With r²SCAN, we obtain for Y3GeC (Cmcm, orthorhombic) a site moments (Ge) of -0.04 μB.
Calculations on cubic Sc3In with r²SCAN yield a site moments (Sc) of 0.48 μB and a site moments (In) of -0.07 μB. Measurements on Sc3In (P63/mmc) find an ordered moment of 0.051 μB (for Sc, magnetisation).